DFT results

* KLiMgTe2 (I-4m2): r2SCAN meta-GGA volume 31.0 Å³/atom
* Fe5Co2Ni (P4/mmm): MEAM (force field) volume 11.6 Å³/atom
* Co4Ga3Ge (R3): r2SCAN meta-GGA volume 12.2 Å³/atom
* C13H9AlBCl6N (P-1): r²SCAN+rVV10 volume 13.8 Å³/atom
* AgCuSnTe3 (P2_1/m), +0.8% uniaxial strain along [100]: SevenNet-l3i5 (machine-learned potential) volume 27.2 Å³/atom
* BaSr2Au (R-3m): r2SCAN meta-GGA volume 48.9 Å³/atom
* Al2AsBi (I-42d): r2SCAN meta-GGA volume 27.1 Å³/atom
* alpha-cristobalite-like carbon dioxide: DFT (PBEsol) volume 7.5 Å³/atom; vs measured: CO2 (Pa-3): volume 14.82 Å³/atom (150 K, diffraction)
* Ag2ZnSiTe4 (I-4): r²SCAN+rVV10 volume 29.3 Å³/atom
* Ca3MgPd3 (Cmcm): r2SCAN meta-GGA volume 23.0 Å³/atom
* Hf3Ga3Al2 (Pmmm): mBEEF volume 17.4 Å³/atom
* lithium hexafluorosilicate (P4_2/mnm): r2SCAN meta-GGA volume 9.4 Å³/atom
* In4NP2Sb (P3m1), P3m1 order with 40% unlike pairs: MACE-MPA-0 (machine-learned potential) volume 25.7 Å³/atom
* ordered Zr1.5Ti0.5As (Immm): r2SCAN meta-GGA volume 18.8 Å³/atom
* Ti4Mn3Co (Pmmm): r2SCAN meta-GGA volume 13.7 Å³/atom
* MgScCuZn (F-43m): vdW-DF3-opt1 volume 16.2 Å³/atom
* Sc2TiGaC (P4/mmm): MACE-MPA-0 (machine-learned potential) volume 16.7 Å³/atom
* LaPtPO (C2/m): r²SCAN+rVV10 volume 17.4 Å³/atom
* ZrTeSe (P6_3mc): r²SCAN+rVV10 volume 29.0 Å³/atom
* magnesium orthogermanate (Imma): rigid-ion Morse (force field) volume 10.6 Å³/atom; vs measured: Mg2GeO4 (Fd-3m): volume 10.01 Å³/atom (diffraction)
* WTeO6 (R-3): r2SCAN meta-GGA volume 12.2 Å³/atom
* ordered Rb0.5K0.5F (R-3m): DFT (PBEsol) volume 20.2 Å³/atom
* Sc4Al3Sn (Pmm2): r2SCAN meta-GGA volume 21.9 Å³/atom
* BaAu2SnSi (P4/nmm): r2SCAN meta-GGA volume 23.6 Å³/atom
* Y3CoGa (C2/m): r2SCAN meta-GGA volume 24.2 Å³/atom
* Fe2AlGe (Fm-3m): SevenNet-0 (machine-learned potential) volume 11.7 Å³/atom
* BTe (P-3m1): HSE06+D3 volume 19.6 Å³/atom
* Ca2AlBiO6 (R3): r2SCAN meta-GGA volume 12.8 Å³/atom
* MgAg4Bi2 (C2/m): r²SCAN+rVV10 volume 22.6 Å³/atom
* RbNpGeO5 (C2/c): r2SCAN meta-GGA volume 16.3 Å³/atom
* ordered Sn0.375Si0.625 (R3m): r2SCAN meta-GGA volume 25.2 Å³/atom
* In2Sn2S5 (C2/m): r²SCAN+rVV10 volume 23.9 Å³/atom